Simulation summary

| Compound | Space group | System | Method | Remark | Result | lab value |
|---|---|---|---|---|---|---|
| B6 H5 Na5 O14 | #2 | - | HSE06 hybrid DFT | without LO-TO splitting | maximum zone-center phonon frequency (no LO-TO splitting) 3321 cm-1 | - |
| double perovskite Sr₂ZnTeO₆ | #87 | - | r²SCAN, averaged at 300 K | - | direction-averaged hole mass 2.189 m_e | - |
| NaTl2Sn | P4/mmm | - | r2SCAN meta-GGA | - | mean atomic volume 27.2 Å³/atom | - |
| MoSCl3 | C2/c | - | r²SCAN+D4 | - | mean atomic volume 24.0 Å³/atom | volume 23.46 Å³/atom (293 K, diffraction) |
| Ir2 Mn1 Rh1 Si2 | #11 | - | r2SCAN meta-GGA | - | heat of formation -0.71 eV/atom | - |
| K3CoF6 | C2/m | - | r²SCAN+U | the magnetic order is undecided | net spin moment 0.00 μB per atom | - |
| (110) nickel disulphide surface | #227 | spin polarisation off | r²SCAN+rVV10 | - | surface formation energy 0.77 J/m2 | - |
| thallium antimony ditelluride | #12 | - | r²SCAN+rVV10 | - | modulus of rigidity (G) 14.2 GPa; Young's modulus 36.5 GPa | - |
| F1 Mo1 Na1 O3 | #11 | - | an optimally tuned hybrid (PBE-based, with a spin-orbit correction) | - | offset of the lowest direct gap above the band gap, calculated with the optimally tuned hybrid 0.05 eV | - |
| Nd2 O4 | #12 | - | r2SCAN meta-GGA | - | mass density 6.70 g/cm³ | - |
| Hg1 Se4 Zn3 | #156 | - | GLLB-SC | - | mh* (harmonic average over directions) 0.259 m_e | - |
| Cs2 Se2 V1 | #72 | - | a learned potential, on a structure that the potential relaxed and DFT didn't | - | MLIP-relaxed volume (no DFT relaxation) 35.19 Å³/atom; MLIP formation energy (MLIP-relaxed structure, no DFT relaxation) -1.054 eV/atom; energy relative to competing phases from a machine-learning potential, on a geometry optimized with the potential but not with DFT 66 meV/atom | - |
| ilmenite magnesium titanium trioxide | - | - | HSE06 hybrid DFT | - | calculated energy gap 5.38 eV | band gap 3.7 eV (298 K) |
| calcium dihydroxide | #62 | - | r²SCAN+rVV10 | - | heat of formation -2.04 eV/atom | Ca(OH)2 (portlandite, P-3m1): formation enthalpy -986.09 kJ/mol (298 K) |
| Cu1 I1 La3 Ru2 | #160 | - | r2SCAN meta-GGA | - | net spin moment 0.00 μB per atom | - |
| Ge1 Mn2 Se4 | #111 | - | r2SCAN meta-GGA | - | mean atomic volume 25.7 Å³/atom | Ge1 Mn2 Se4 (Pnma): volume 23.35 Å³/atom (diffraction) |
| I8 Pd1 Pt1 | #80 | - | r²SCAN+rVV10 | - | net spin moment 0.00 μB per atom | - |
| Br2 Sb1 | #140 | - | r²SCAN+rVV10 | - | mean atomic volume 30.5 Å³/atom | - |
| GaAs–GaP alloy (42% GaP) doped with Zn to 10^18 cm⁻³ and grown at 600 °C at anion share 0.7 | - | - | VASP (PBEsol with hybrid band edges) | - | base-10 logarithm of the hole concentration per cm³ 17.90; acceptor energy level 0.0319 eV; log₁₀(compensating charge density/cm⁻³) 14.84; solute supersaturation Δμ -0.392 eV | - |
| Ga9As7S2Cl2 | Imm2 | - | vdW-DF3-opt2 | - | mean atomic volume 23.9 Å³/atom | - |
| Ca2 Mn1 S3 | #164 | - | r2SCAN meta-GGA | - | largest site-resolved magnetic moment 4.45 Bohr magnetons; magnetisation μ0M 0.00 T; energy change from FM to the most stable non-FM ordering -3.5 meV per magnetic atom | - |
| HfO2: monoclinic HfO2 with 1 Ag, 2 N and 1 H added, and 3 O removed, structure 8f030b | - | - | Our DFT code (PBEsol) | - | energy relative to the starting structure -0.32 eV | - |
| K2PdC2 | P-3m1 | - | GGA-PBEsol | - | GH 16.71 GPa; Young's modulus (Voigt–Reuss–Hill average) 43.72 GPa; elastic stiffness constant C11 39.07 GPa; elastic stiffness constant C12 17.45 GPa; elastic stiffness constant C13 11.06 GPa | - |
| Ga1 Li2 Pd1 | #216 | - | GGA-PBEsol | - | heat of formation -0.54 eV/atom | - |